Computed values

- monoclinic IrLaCa2O6 (space group P21/c): r²SCAN states at the Fermi level per eV per atom of its element (Ca 3d) 0.007, states at the Fermi level per eV per atom of its element (La 5d) 0.018, states at the Fermi level per eV per atom of its element (La 4f) 0.007, states at the Fermi level per eV per atom of its element (Ir 5d) 0.34, states at the Fermi level per eV per atom of its element (O 2p) 0.037
- orthorhombic dysprosium sesquisulfide (space group Pnma): r²SCAN vibrational free energy (50 K) 35 meV/atom, vibrational free energy (100 K) 31 meV/atom, vibrational free energy (200 K) 14 meV/atom, vibrational free energy (298 K) -14 meV/atom, vibrational free energy (600 K) -141 meV/atom, vibrational free energy (1000 K) -369 meV/atom
- 4H-SiC (space group P63mc), K on C's site, site 2b at 1/3 2/3 0.44: r2SCAN with HSE06 band edges (remark: further charges may be stable) emission width at 300 K (hole capture at charge +1) 0.32 eV
- AlInP2(100) [zincblende (110)] covered by δ-NbN(100): r2SCAN+rVV10 with HSE06 band edges (remark: this method failed a lab check: a barrier's change between two metals on one substrate) electron barrier 0.911 eV, hole barrier 1.28 eV
- monoclinic RuAcLa3 (space group C2/m): r²SCAN interband ε2 (3 eV) 11, interband ε2 (5 eV) 5.5
- LaAsS (space group Pnma): r²SCAN volume 24 Å³/atom
- hexagonal Rh6SrSi4 (space group P-6m2): r²SCAN mean Bader charge (Sr) 1.35 e, mean Bader charge (Rh) -0.65 e, mean Bader charge (Si) 0.64 e
- monoclinic CaAu2GeSe2Te2 (space group C2): GGA-PBEsol lowest optical phonon at the zone centre (negative if imaginary) 24.86 cm⁻¹
- orthorhombic Cu3Tm2KSe5 (space group Cmcm): r²SCAN electron mass (along a) 0.24 m_e, electron mass (along b) 0.94 m_e, electron mass (along c) 1.2 m_e
- FeTi4Te8 (space group C2/m): HSE theoretical band gap 0.0 eV
- Al(100)/Sr3P4(110) interface: r2SCAN+rVV10 (remark: this method failed a lab check: work of separation) work of separation 0.96 J/m²
- rhombohedral Rh8YCa3 (space group R3m): r²SCAN interband ε2 (0.5 eV) 54, interband ε2 (0.75 eV) 45, interband ε2 (1 eV) 49, interband ε2 (1.25 eV) 60, interband ε2 (1.5 eV) 52, interband ε2 (2 eV) 19
- orthorhombic GaIrNi14 (space group Amm2): r2SCAN with spin–orbit coupling orbital moments (spins along a, Ga) 0.002 μB
- Sc4AuZn3 (space group P4/mmm): r²SCAN mean Bader charge (Sc) 1.51 e, mean Bader charge (Au) -2.18 e, mean Bader charge (Zn) -1.29 e
- KBiSSe (space group R3m): M06-2X theoretical smallest direct gap 4.751 eV
- orthorhombic Sn3Nb12Ta (space group Pmmm): r²SCAN states at the Fermi level 1.02 per eV per atom
- orthorhombic TiZrK2O5 (space group Cmc21): r²SCAN hole mass (along a) 5.1 m_e, hole mass (along c) 8.4 m_e, hole mass (along b) 35 m_e
- monoclinic Ga2ZnSr2 (space group C2/m): r²SCAN states at the Fermi level per eV per atom of its element (Sr 4d) 0.55, states at the Fermi level per eV per atom of its element (Zn 3d) 0.011, states at the Fermi level per eV per atom of its element (Ga 4s) 0.023, states at the Fermi level per eV per atom of its element (Ga 4p) 0.72
- Mg2GdLi (space group I4/mmm), on the lattice of Mg2GdAg: r²SCAN density of states within about 0.4 eV of the Fermi level 0.536 states/eV per atom, largest spin moment on one atom 7.641 μB
- rocksalt thulium mononitride, at 300 kelvin: r²SCAN median free path (heat carriers) 39 nm, median speed (heat carriers) 2.8 km/s, median lifetime (heat carriers) 15 ps
- hexagonal ZnNiAc (space group P-6m2): r²SCAN absorption of a small sphere in water (400 to 700 nm) 15 μm²/μm³, absorption of a small sphere in water (700 to 1350 nm) 4.2 μm²/μm³
- rhombohedral ScCuTe2 (space group R3m): r2SCAN+rVV10 mean Bader basin volume (Cu) 16.3 Å³, mean Bader basin volume (Sc) 11.8 Å³, mean Bader basin volume (Te) 38.0 Å³
- orthorhombic copper metagermanate: r2SCAN+U volume 12 Å³/atom [measured: volume 11.98 Å³/atom (diffraction)]
- cubic AlReSc2(210) (space group Fm-3m): r²SCAN surface energy 1.8 J/m2
- orthorhombic Y7LaO12 (space group I212121), holes: r2SCAN with spin–orbit coupling highest power factor over relaxation time (300 K) 6.0 ×10¹⁰ W/(m K² s), highest power factor over relaxation time (600 K) 7.0 ×10¹⁰ W/(m K² s), highest power factor over relaxation time (900 K) 8.3 ×10¹⁰ W/(m K² s)
- Ti3TaAl2C2 (space group P3m1), B substituting for C (next to 6 Ti), 25% B: rev-vdW-DF2 density of states within about 0.4 eV of the Fermi level 0.481 states/eV per atom
- orthorhombic LuPoBr (space group Pmmn): r2SCAN+rVV10 field gradient Vzz (Br) -12.0 ×10²¹ V/m², field gradient's asymmetry (Br) 0.50, quadrupole coupling size (Br) 89.5 MHz, highest NQR line (Br) 46.6 MHz
- La2Ni3Rh (space group R-3m): r²SCAN wavelength (dip in reflectance) 590 nm, reflectance (dip in reflectance) 51 %
- hexagonal GaCa6N5 (space group P63/mcm): HSE06 with spin–orbit coupling undoped carriers of each sign (900 K) 7.5e+15 per cm³
- trigonal Ni3Co4Ag (space group P3m1), -0.75% equibiaxial strain in (0001): EAM (force field) energy relative to the unstrained cell 1.259 meV/atom, mean in-plane stress, positive in tension -2.296 GPa
- In4S3 (space group Pnnm), holes: r2SCAN with spin–orbit coupling (remark: The undoped crystal's own electrons and holes change the coefficient by 10 μV/K or more up to 10¹⁸ per cm³ at 900 K, and the second set's often at heavier doping and lower temperature too. Those values hang on the gap, and on giving electrons and holes the same relaxation time. r2SCAN usually makes a gap too narrow. HSE06 gives these bands a gap of 1.03 eV) Seebeck coefficient at 600 K (doping 1e+18 per cm³) 512 μV/K, Seebeck coefficient at 600 K (doping 1e+19 per cm³) 318 μV/K, Seebeck coefficient at 600 K (doping 1e+20 per cm³) 154 μV/K, Seebeck coefficient at 600 K (doping 1e+21 per cm³) 48 μV/K
- LaNi2GeSb (space group P4/nmm): r²SCAN states at Fermi level with spin-orbit coupling 0.45 per eV per atom